Computed values

crystal & symmetry & system & theory & remark & result & observed \\
\hline
V2CGa & P63/mmc & - & HSE & - & density of states within about 0.2 eV of the Fermi level 0.432 states/eV per atom & - \\
La2IrNi2 & Immm & - & r²SCAN+rVV10 & - & density of states within about 0.2 eV of the Fermi level 0.836 states/eV per atom & - \\
rhombohedral Cl2 Lu2 Pb1 & R-3m, rhombohedral & - & optB88-vdW & - & density of states within about 0.2 eV of the Fermi level 0.231 states/eV per atom & - \\
monoclinic Ca1 Ga2 La2 Ni4 & C2/m, monoclinic & - & GGA-PBEsol & - & density of states within about 0.2 eV of the Fermi level 0.635 states/eV per atom & - \\
ScCuIn & P-62m & (10-10) surface, 12.7 Å film & DFT-LDA & - & density of states within about 0.2 eV of the Fermi level 0.655 states/eV per atom & - \\
cubic Rh7 Zn1 & Fm-3m, cubic & - & DFT-LDA & - & density of states within about 0.2 eV of the Fermi level 1.178 states/eV per atom & - \\
rhombohedral Ga1 La1 Ni2 & R-3m, rhombohedral & - & HSE & - & density of states within about 0.2 eV of the Fermi level 0.574 states/eV per atom; mean Fermi velocity 5.093 10⁵ m/s & - \\
tetragonal Cu1 Pt1 Ti1 & P4/nmm, tetragonal & on the lattice of TiPtAu & HISS & - & density of states within about 0.2 eV of the Fermi level 0.267 states/eV per atom & - \\
rhombohedral TaS2 (tantalum disulfide) & R-3m, rhombohedral & +2.25% shear strain between [11-20] and [1-100] & rev-vdW-DF2 & - & density of states within about 0.2 eV of the Fermi level 0.504 states/eV per atom; mean Fermi velocity 5.255 10⁵ m/s; energy relative to the unstrained cell 2.035 meV/atom; shear stress 1.492 GPa & - \\
tetragonal Al2 In1 Zr1 & I-4m2, tetragonal & - & HSE & - & density of states within about 0.2 eV of the Fermi level 0.256 states/eV per atom; mean Fermi velocity 8.060 10⁵ m/s & - \\
hexagonal LaAlGe (lanthanum aluminum germanide) & P-6m2, hexagonal & - & AM05+SOC & - & density of states within about 0.2 eV of the Fermi level 0.191 states/eV per atom & - \\
rhombohedral Al2 Ni1 Rh1 & R3m, rhombohedral & on the lattice of NiAgAl2 & r²SCAN+rVV10 & - & density of states within about 0.2 eV of the Fermi level 0.648 states/eV per atom; mean Fermi velocity 4.039 10⁵ m/s & - \\
trigonal C1 Ge3 Si3 Zr1 & P3m1, trigonal & - & rSCAN & - & density of states within about 0.2 eV of the Fermi level 0.057 states/eV per atom & - \\
tetragonal C1 Ca1 Ru1 & P4/nmm, tetragonal & at 1.5 GPa & GGA-PBEsol & - & density of states within about 0.2 eV of the Fermi level 0.467 states/eV per atom & - \\
trigonal Mg2 Pd2 Sc1 & P-3m1, trigonal & (10-11) facet, 12.7 Å film & TM & - & density of states within about 0.2 eV of the Fermi level 0.583 states/eV per atom & - \\
monoclinic Mo1 S4 Zr1 & Pm, monoclinic & -1.5% biaxial strain in the (001) plane & r²SCAN & - & density of states within about 0.2 eV of the Fermi level 0.549 states/eV per atom & - \\
cubic Cd1 Co1 Ni1 Pb1 & F-43m, cubic & on the lattice of CdRhNiPb & r²SCAN & - & density of states within about 0.2 eV of the Fermi level 0.387 states/eV per atom; mean Fermi velocity 5.961 10⁵ m/s; spin polarisation near the Fermi level -22.54 %; largest spin moment on one atom 1.675 μB & - \\
infinite-layer SrCuO2 & P4/mmm & - & r²SCAN+D3(BJ)-ATM & - & density of states within about 0.2 eV of the Fermi level 0.173 states/eV per atom; mean Fermi velocity 6.912 10⁵ m/s; Drude plasma energy (mean over directions) 4.146 eV; Drude plasma energy (in the basal plane) 5.069 eV; resistivity times mean free path, ρλ (mean over directions) 20.41 10⁻¹⁶ Ω m²; resistivity times mean free path, ρλ (in the basal plane) 13.65 10⁻¹⁶ Ω m² & - \\
orthorhombic As2 Ga3 Sb1 & Immm, orthorhombic & on the lattice of In3As2Sb & SCAN+rVV10 & - & density of states within about 0.2 eV of the Fermi level 0.611 states/eV per atom & - \\
trigonal C3 Mo1 Nb2 Ta3 & P3m1, trigonal & - & GGA-PBEsol & doubtful & density of states within about 0.2 eV of the Fermi level 0.353 states/eV per atom & - \\
tetragonal Au3 Ca4 Sb1 & I4/mmm, tetragonal & - & HSE & - & density of states within about 0.2 eV of the Fermi level 0.412 states/eV per atom; shear modulus (Hill average) 24.48 GPa; Young's modulus (Hill average) 62.72 GPa; elastic constant C11 76.07 GPa; elastic constant C12 40.41 GPa; elastic constant C13 29.80 GPa & - \\
trigonal S4 Te2 Ti3 & P-3m1, trigonal & - & HSE & - & density of states within about 0.2 eV of the Fermi level 0.255 states/eV per atom & - \\
trigonal S4 Se2 Ta1 Ti2 & P3m1, trigonal & - & HSE06+D3(BJ) & - & density of states within about 0.2 eV of the Fermi level 0.321 states/eV per atom & - \\
Ti3S & R-3c & - & MS1 & - & density of states within about 0.2 eV of the Fermi level 0.938 states/eV per atom & - \\
trigonal Ag1 Bi2 In2 La1 & P-3m1, trigonal & on the lattice of AgLi2LaBi2 & TASK & - & density of states within about 0.2 eV of the Fermi level 0.509 states/eV per atom & - \\
orthorhombic B4 Co1 Fe2 La2 Pt1 & C222, orthorhombic & - & GGA-PBEsol & - & density of states within about 0.2 eV of the Fermi level 0.501 states/eV per atom & - \\
tetragonal Cu4 Pt1 Rh1 & P4/mmm, tetragonal & - & GGA-PBEsol & - & density of states within about 0.2 eV of the Fermi level 0.769 states/eV per atom; shear modulus (Hill average) 65.64 GPa; Young's modulus (Hill average) 177.7 GPa; elastic constant C11 291.7 GPa; elastic constant C12 148.5 GPa; elastic constant C13 188.8 GPa & - \\
tetragonal Co3 Pt1 & I4/mmm, tetragonal & -4.5% uniaxial strain along [001] & AM05 & - & density of states within about 0.2 eV of the Fermi level 1.062 states/eV per atom; spin polarisation near the Fermi level -71.03 %; largest spin moment on one atom 1.835 μB & - \\
trigonal Se1 Si1 Zn1 & P3m1, trigonal & - & r²SCAN+SOC & - & density of states within about 0.2 eV of the Fermi level 0.299 states/eV per atom; mean Fermi velocity 8.831 10⁵ m/s & - \\
tetragonal Ag1 Hf1 Sn2 & P4/mmm, tetragonal & - & r²SCAN+rVV10 & - & density of states within about 0.2 eV of the Fermi level 0.419 states/eV per atom; mean Fermi velocity 6.119 10⁵ m/s & - \\
tetragonal Ba1 Pt1 Sn3 & I4mm, tetragonal & on the lattice of BaPtGe3 & HISS+SOC & - & density of states within about 0.2 eV of the Fermi level 0.217 states/eV per atom & - \\
AlB2-type chromium diboride & - & +2.25% biaxial strain in the (11-20) plane & r²SCAN+SOC & - & density of states within about 0.2 eV of the Fermi level 0.376 states/eV per atom; largest spin moment on one atom 2.262 μB; largest orbital moment on one atom, in size 0.011 μB & unstrained CrB2 (hexagonal C32 (AlB2-type), P6/mmm): ordered moment = 0.5 μB (single crystal, for Cr, neutron scattering) \\